Computed values

HSE06 hybrid DFT gives Mn<sub>3</sub>In<sub>2</sub>Br<sub>8</sub> [C2/m] a highest Mn on-site moment magnitude within atom-centered spheres of 4.55 μB. HSE06 hybrid DFT predicts that LaCuNb<sub>2</sub>O<sub>7</sub>Br [P4/mmm] has a highest Cu on-site moment magnitude within atom-centered spheres of 0.69 μB. As measured, LaCuNb2O7Br (phase not stated) has an ordered moment of 0.6 μB (for Cu, neutron diffraction). HSE06 hybrid DFT gives In<sub>3</sub>V<sub>2</sub>F<sub>9</sub> [R-3c] a highest V on-site moment magnitude within atom-centered spheres of 1.51 μB. HSE06 hybrid DFT predicts that GaTi<sub>4</sub>Se<sub>4</sub>S<sub>4</sub> [F-43m] has a highest Ti on-site moment magnitude within atom-centered spheres of 0.59 μB. HSE06 hybrid DFT predicts that lithium iron(III) pyrophosphate [C2] has a highest Fe on-site moment magnitude within atom-centered spheres of 4.08 μB. Experimentally, LiFeP2O7 (P21) has an ordered moment of 4.6 μB (for Fe, at 1.5 K). HSE06 hybrid DFT gives V6O13 [Cm] a highest V on-site moment magnitude within atom-centered spheres of 0.99 μB and a highest O on-site moment magnitude within atom-centered spheres of 0.14 μB. HSE06 hybrid DFT predicts that TlCuCl2F [I4/mcm, no. 140] has a highest Cu on-site moment magnitude within atom-centered spheres of 0.74 μB. HSE06 hybrid DFT predicts that Sr<sub>3</sub>Cr<sub>2</sub>O<sub>8</sub> [P1] has a highest Cr on-site moment magnitude within atom-centered spheres of 0.77 μB. HSE06 hybrid DFT predicts that HgMn<sub>4</sub>Cl<sub>8</sub> [C2/m] has a highest Mn on-site moment magnitude within atom-centered spheres of 4.50 μB. HSE06 hybrid DFT gives Ba2HfIrO6 [Fm-3m, no. 225] a highest Ir on-site moment magnitude within atom-centered spheres of 0.47 μB. HSE06 hybrid DFT predicts that copper(II) hydrogen phosphate [R-3] has a highest Cu on-site moment magnitude within atom-centered spheres of 0.78 μB. HSE06 hybrid DFT gives La4Ni3O10 [I4/mmm] a highest Ni on-site moment magnitude within atom-centered spheres of 1.42 μB. HSE06 hybrid DFT predicts that Li<sub>2</sub>Ni<sub>3</sub>TeO<sub>8</sub> [C2/m] has a highest Ni on-site moment magnitude within atom-centered spheres of 1.69 μB and a highest O on-site moment magnitude within atom-centered spheres of 0.13 μB. HSE06 hybrid DFT predicts that Nb<sub>2</sub>F<sub>13</sub> [P-1] has a highest F on-site moment magnitude within atom-centered spheres of 0.61 μB. HSE06 hybrid DFT gives CsZnPdF6 [Imma] a highest Pd on-site moment magnitude within atom-centered spheres of 0.60 μB. HSE06 hybrid DFT gives CuN<sub>4</sub>S<sub>4</sub>Cl<sub>2</sub> [Pnma] a highest Cu on-site moment magnitude within atom-centered spheres of 0.66 μB and a highest Cl on-site moment magnitude within atom-centered spheres of 0.14 μB. HSE06 hybrid DFT predicts that Sr<sub>2</sub>Ir(OH)<sub>8</sub> [P2<sub>1</sub>/c] has a highest Ir on-site moment magnitude within atom-centered spheres of 0.54 μB. HSE06 hybrid DFT gives K<sub>4</sub>Fe<sub>4</sub>(PO<sub>4</sub>)<sub>5</sub> [Cc] a highest Fe on-site moment magnitude within atom-centered spheres of 4.00 μB and a highest O on-site moment magnitude within atom-centered spheres of 0.10 μB. HSE06 hybrid DFT gives MgCoMn<sub>3</sub>O<sub>8</sub> [C2/m] a highest Mn on-site moment magnitude within atom-centered spheres of 3.37 μB. HSE06 hybrid DFT predicts that Cu3MoO5(SO4) [Pnma] has a highest Cu on-site moment magnitude within atom-centered spheres of 0.77 μB and a highest O on-site moment magnitude within atom-centered spheres of 0.16 μB. HSE06 hybrid DFT gives Li<sub>2</sub>TlCrF<sub>6</sub> [C2/c] a highest Cr on-site moment magnitude within atom-centered spheres of 2.42 μB. HSE06 hybrid DFT predicts that LiMnIn2Br5 [Cmc21] has a highest Mn on-site moment magnitude within atom-centered spheres of 4.57 μB. HSE06 hybrid DFT predicts that NiC<sub>4</sub>O<sub>4</sub>·4H<sub>2</sub>O [C2/c] has a highest Ni on-site moment magnitude within atom-centered spheres of 1.75 μB. HSE06 hybrid DFT predicts that Na2Mn(CO3)(PO4) [P21/m] has a highest Mn on-site moment magnitude within atom-centered spheres of 3.41 μB. HSE06 hybrid DFT gives LiReO<sub>3</sub> [R3c] a highest Re on-site moment magnitude within atom-centered spheres of 0.78 μB. HSE06 hybrid DFT gives AgTiO<sub>3</sub> [P-1] a highest Ag on-site moment magnitude within atom-centered spheres of 0.42 μB. HSE06 hybrid DFT predicts that YbPS<sub>4</sub> [I4<sub>1</sub>/acd] has a highest Yb on-site moment magnitude within atom-centered spheres of 0.96 μB. HSE06 hybrid DFT predicts that C9H9CuNO2S [P-1] has a highest Cu on-site moment magnitude within atom-centered spheres of 0.64 μB. HSE06 hybrid DFT predicts that Rb3Pa2Se5Cl2 [I4/mmm] has a highest Pa on-site moment magnitude within atom-centered spheres of 0.51 μB. HSE06 hybrid DFT gives K4Cu3(HAsO4)2(AsO4)2 [P21/c] a highest Cu on-site moment magnitude within atom-centered spheres of 0.77 μB. HSE06 hybrid DFT predicts that Fe<sub>2</sub>(C<sub>2</sub>O<sub>4</sub>)(HPO<sub>4</sub>)<sub>2</sub>·4H<sub>2</sub>O [P2<sub>1</sub>/c] has a highest Fe on-site moment magnitude within atom-centered spheres of 4.05 μB. HSE06 hybrid DFT gives FeSeBr<sub>7</sub> [Pc] a highest Fe on-site moment magnitude within atom-centered spheres of 3.92 μB and a highest Br on-site moment magnitude within atom-centered spheres of 0.14 μB.